Simulation summary

Sr2LaIrO6 (space group C2/m) was studied in r2SCAN, where its Pugh's ductility index (B/G) equals 4.18, its longitudinal sound velocity vL equals 5.09 km/s, its transverse wave speed cT equals 2.17 km/s, its average speed of sound equals 2.45 km/s, its Debye temperature equals 297 K and its minimum lattice thermal conductivity κ_min equals 0.87 W/mK.
BaCuIn6 (space group P4/mmm) was studied in r2SCAN (remark: metallic, and in good metals electrons carry most of the heat), where its Pugh's ductility index (B/G) equals 1.92, its longitudinal sound velocity vL equals 3.42 km/s, its transverse wave speed cT equals 1.90 km/s, its average speed of sound equals 2.11 km/s, its Debye temperature equals 211 K and its minimum lattice thermal conductivity κ_min equals 0.45 W/mK.
Within r2SCAN, LaIrGa2Al4 (space group P4/mmm) (remark: metallic, and in good metals electrons carry most of the heat) is found to have a Pugh's ductility index (B/G) of 1.60, a longitudinal sound velocity vL of 5.40 km/s, a transverse wave speed cT of 3.15 km/s, an average speed of sound of 3.50 km/s, a Debye temperature of 392 K and a minimum lattice thermal conductivity κ_min of 0.92 W/mK.
TaIr2Pd (space group P4/mmm) was studied in r2SCAN (remark: metallic, and in good metals electrons carry most of the heat), where its Pugh's ductility index (B/G) equals 1.94, its longitudinal sound velocity vL equals 5.26 km/s, its transverse wave speed cT equals 2.91 km/s, its average speed of sound equals 3.24 km/s, its Debye temperature equals 392 K and its minimum lattice thermal conductivity κ_min equals 1.0 W/mK.
Ti2FeGa (space group P4/mmm) was studied in r2SCAN (remark: metallic, and in good metals electrons carry most of the heat), where its Pugh's ductility index (B/G) equals 1.97, its longitudinal sound velocity vL equals 5.91 km/s, its transverse wave speed cT equals 3.25 km/s, its average speed of sound equals 3.63 km/s, its Debye temperature equals 442 K and its minimum lattice thermal conductivity κ_min equals 1.2 W/mK.
Within r2SCAN, Sc2TiAlO (space group P4/mmm) (remark: metallic, and in good metals electrons carry most of the heat) is found to have a Pugh's ductility index (B/G) of 1.58, a longitudinal sound velocity vL of 7.51 km/s, a transverse wave speed cT of 4.40 km/s, an average speed of sound of 4.87 km/s, a Debye temperature of 577 K and a minimum lattice thermal conductivity κ_min of 1.4 W/mK.
Within r²SCAN+rVV10, MgSb (space group Pbca) is found to have a Pugh's ductility index (B/G) of 2.12, a longitudinal sound velocity vL of 4.01 km/s, a transverse wave speed cT of 2.16 km/s, an average speed of sound of 2.41 km/s, a Debye temperature of 235 K and a minimum lattice thermal conductivity κ_min of 0.50 W/mK.
Within r2SCAN, SrY2GeN4 (space group Cmcm) is found to have a Pugh's ductility index (B/G) of 1.56, a longitudinal sound velocity vL of 6.76 km/s, a transverse wave speed cT of 3.97 km/s, an average speed of sound of 4.40 km/s, a Debye temperature of 533 K and a minimum lattice thermal conductivity κ_min of 1.4 W/mK.
SrB2Se4 (space group Cc) was studied in r2SCAN, where its Pugh's ductility index (B/G) equals 1.94, its longitudinal sound velocity vL equals 3.51 km/s, its transverse wave speed cT equals 1.94 km/s, its average speed of sound equals 2.16 km/s, its Debye temperature equals 224 K and its minimum lattice thermal conductivity κ_min equals 0.50 W/mK.
MnNi6Rh2 (space group C2/m) was studied in r2SCAN (remark: metallic, and in good metals electrons carry most of the heat), where its Pugh's ductility index (B/G) equals 2.10, its longitudinal sound velocity vL equals 5.75 km/s, its transverse wave speed cT equals 3.10 km/s, its average speed of sound equals 3.46 km/s, its Debye temperature equals 454 K and its minimum lattice thermal conductivity κ_min equals 1.3 W/mK.
Within r²SCAN+rVV10, Ba2AgGaN (space group P21/m) (remark: metallic, and in good metals electrons carry most of the heat) is found to have a Pugh's ductility index (B/G) of 2.56, a longitudinal sound velocity vL of 2.89 km/s, a transverse wave speed cT of 1.46 km/s, an average speed of sound of 1.64 km/s, a Debye temperature of 162 K and a minimum lattice thermal conductivity κ_min of 0.36 W/mK.
C19H12CoN4O4 (space group Cc) was studied in r²SCAN+rVV10, where its Pugh's ductility index (B/G) equals 2.44, its longitudinal sound velocity vL equals 4.20 km/s, its transverse wave speed cT equals 2.16 km/s, its average speed of sound equals 2.42 km/s, its Debye temperature equals 335 K and its minimum lattice thermal conductivity κ_min equals 1.0 W/mK.
Within r2SCAN, HfNiGa2 (space group Cmcm) (remark: metallic, and in good metals electrons carry most of the heat) is found to have a Pugh's ductility index (B/G) of 1.92, a longitudinal sound velocity vL of 4.96 km/s, a transverse wave speed cT of 2.75 km/s, an average speed of sound of 3.06 km/s, a Debye temperature of 370 K and a minimum lattice thermal conductivity κ_min of 0.96 W/mK.
Co2P2O7 (dicobalt diphosphate) (space group P21/c) was studied in r²SCAN+U, where its Pugh's ductility index (B/G) equals 2.17, its longitudinal sound velocity vL equals 6.90 km/s, its transverse wave speed cT equals 3.69 km/s, its average speed of sound equals 4.12 km/s, its Debye temperature equals 555 K and its minimum lattice thermal conductivity κ_min equals 1.6 W/mK.
Within r2SCAN, BaCaNi4Si2 (space group P-6m2) (remark: metallic, and in good metals electrons carry most of the heat) is found to have a Pugh's ductility index (B/G) of 2.51, a longitudinal sound velocity vL of 4.93 km/s, a transverse wave speed cT of 2.51 km/s, an average speed of sound of 2.82 km/s, a Debye temperature of 319 K and a minimum lattice thermal conductivity κ_min of 0.80 W/mK.
SrAcTcN4 (space group P21/m) was studied in r2SCAN, where its Pugh's ductility index (B/G) equals 3.42, its longitudinal sound velocity vL equals 3.40 km/s, its transverse wave speed cT equals 1.56 km/s, its average speed of sound equals 1.76 km/s, its Debye temperature equals 199 K and its minimum lattice thermal conductivity κ_min equals 0.53 W/mK.
Sr4CrTaO8 (space group Cmmm) was studied in r²SCAN+U, where its Pugh's ductility index (B/G) equals 1.69, its longitudinal sound velocity vL equals 6.35 km/s, its transverse wave speed cT equals 3.65 km/s, its average speed of sound equals 4.05 km/s, its Debye temperature equals 502 K and its minimum lattice thermal conductivity κ_min equals 1.3 W/mK.
Within r2SCAN, Sc4COS2 (space group P2/m) (remark: metallic, and in good metals electrons carry most of the heat) is found to have a Pugh's ductility index (B/G) of 1.41, a longitudinal sound velocity vL of 8.20 km/s, a transverse wave speed cT of 4.95 km/s, an average speed of sound of 5.48 km/s, a Debye temperature of 666 K and a minimum lattice thermal conductivity κ_min of 1.7 W/mK.
Pt2NiAl (space group Cmmm) was studied in r2SCAN (remark: metallic, and in good metals electrons carry most of the heat), where its Pugh's ductility index (B/G) equals 2.41, its longitudinal sound velocity vL equals 4.86 km/s, its transverse wave speed cT equals 2.51 km/s, its average speed of sound equals 2.81 km/s, its Debye temperature equals 351 K and its minimum lattice thermal conductivity κ_min equals 0.97 W/mK.
Within r²SCAN+rVV10, Sr3Y3ScSe8 (space group R-3m) (remark: metallic, and in good metals electrons carry most of the heat) is found to have a Pugh's ductility index (B/G) of 1.61, a longitudinal sound velocity vL of 4.66 km/s, a transverse wave speed cT of 2.71 km/s, an average speed of sound of 3.01 km/s, a Debye temperature of 297 K and a minimum lattice thermal conductivity κ_min of 0.62 W/mK.
ScIrPdSn (space group F-43m) was studied in r2SCAN (remark: metallic, and in good metals electrons carry most of the heat), where its Pugh's ductility index (B/G) equals 4.67, its longitudinal sound velocity vL equals 4.36 km/s, its transverse wave speed cT equals 1.78 km/s, its average speed of sound equals 2.01 km/s, its Debye temperature equals 233 K and its minimum lattice thermal conductivity κ_min equals 0.66 W/mK.
Y2Ir5B2 (space group R-3m) was studied in r2SCAN (remark: metallic, and in good metals electrons carry most of the heat), where its Pugh's ductility index (B/G) equals 2.24, its longitudinal sound velocity vL equals 5.07 km/s, its transverse wave speed cT equals 2.68 km/s, its average speed of sound equals 3.00 km/s, its Debye temperature equals 362 K and its minimum lattice thermal conductivity κ_min equals 0.96 W/mK.
Within r2SCAN, pyrochlore neodymium zirconium oxide is found to have a Pugh's ductility index (B/G) of 1.86, a longitudinal sound velocity vL of 6.91 km/s, a transverse wave speed cT of 3.87 km/s, an average speed of sound of 4.31 km/s, a Debye temperature of 532 K and a minimum lattice thermal conductivity κ_min of 1.4 W/mK. In experiments on it, the Debye temperature is 514 K (pyrochlore, powder, calorimetric, heat capacity).
Nb3Mo2Fe (space group Cmmm) was studied in r2SCAN (remark: metallic, and in good metals electrons carry most of the heat), where its Pugh's ductility index (B/G) equals 2.90, its longitudinal sound velocity vL equals 5.67 km/s, its transverse wave speed cT equals 2.76 km/s, its average speed of sound equals 3.10 km/s, its Debye temperature equals 365 K and its minimum lattice thermal conductivity κ_min equals 0.97 W/mK.